When PSnSr [P4/nmm, no. 129] is calculated with r²SCAN+rVV10, the volume is 28.3 Å³ per atom. When CaLaGa3O7 [P21] is calculated with DFT-r2SCAN, the volume is 13.9 Å³ per atom. When a random mixed crystal of PdGeSi (Si fraction 0.5) [Pnma, no. 62] is calculated with DFT-r2SCAN, the volume is 15.4 Å³ per atom. When Zr2NbSi2 [P4/mbm] is calculated with DFT-r2SCAN, the volume is 17.8 Å³ per atom. We ran r²SCAN+rVV10 on CH5SeSBr3 [P1, no. 1] and found that its volume is 17.6 Å³ per atom. We ran DFT (LDA) on Ca2S3Se3Sn4 [P2/c, no. 13] (superlattice, 2/2 stacking) and found that its volume is 24.4 Å³ per atom. We ran PET-MAD-S 1.6 (machine-learned potential) on Cd3In2Al [Cmmm] and found that its volume is 23.0 Å³ per atom. When RbKLiAs [P21/m] is calculated with DFT-PBEsol, the volume is 31.3 Å³ per atom. We ran DFT-r2SCAN on Al2LuPd5 [I4/mmm, no. 139] and found that its volume is 15.4 Å³ per atom. When Fe2GaTi [P4/mmm, no. 123] is calculated with MACE-MPA-0 (machine-learned potential), the volume is 12.5 Å³ per atom. As measured, Fe2GaTi (Fm-3m) has a volume of 12.54 Å³/atom (diffraction). We ran DFT-r2SCAN on Ag4PoSe [Amm2, no. 38] and found that its volume is 23.4 Å³ per atom. We ran DFT-r2SCAN on MnNa2NpS4 [P2/m, no. 10] and found that its volume is 21.4 Å³ per atom. We ran DFT-r2SCAN on PbHg2Zn2Se5 [I-4m2] and found that its volume is 28.3 Å³ per atom. We ran MACE-MPA-0 (machine-learned potential) on Ag2Al3NbW2 [Pmm2, no. 25] (external pressure of 3 GPa) and found that its volume is 15.7 Å³ per atom. We ran r²SCAN+SOC on Al2LaSiZn [I4mm, no. 107] and found that its volume is 19.4 Å³ per atom. We ran r²SCAN+U on Li3Mn5Cr3O16 [Cm] and found that its volume is 10.1 Å³ per atom. We ran r²SCAN+rVV10 on W3MoS8 [Imm2] (at 8 GPa) and found that its volume is 16.2 Å³ per atom. When ScNb4Fe5 [P4/mmm] (+1.2% uniaxial strain along [100]) is calculated with SevenNet-l3i5 (machine-learned potential), the volume is 14.7 Å³ per atom. We ran r²SCAN+rVV10 on C11H12ClF3N2O2RuS [P-1, no. 2] and found that its volume is 10.6 Å³ per atom. We ran DFT-r2SCAN on FO2V [Pmna, no. 53] and found that its volume is 14.1 Å³ per atom. When MoTaW2 [Fm-3m, no. 225] is calculated with mBEEF, the volume is 15.8 Å³ per atom. When Fe8Hf3Mg [R3m, no. 160] is calculated with DFT-r2SCAN, the volume is 14.3 Å³ per atom. We ran DFT-HSE06 on Al6As3GaP4 [R3m, no. 160] and found that its volume is 21.5 Å³ per atom. We ran r²SCAN+rVV10 on AsBiGa2 [I-42d, no. 122] and found that its volume is 26.6 Å³ per atom.